| formula | method | calculated band gap [eV] | experimental value |
|---|---|---|---|
| cubic BAs | HSE06@PBE | 1.83 | band gap 1.83 eV (zincblende, single crystal, UV-Vis transmission) |
| stannite-type CuZn₂InSe₄ | HSE06 hybrid DFT | 1.48 | - |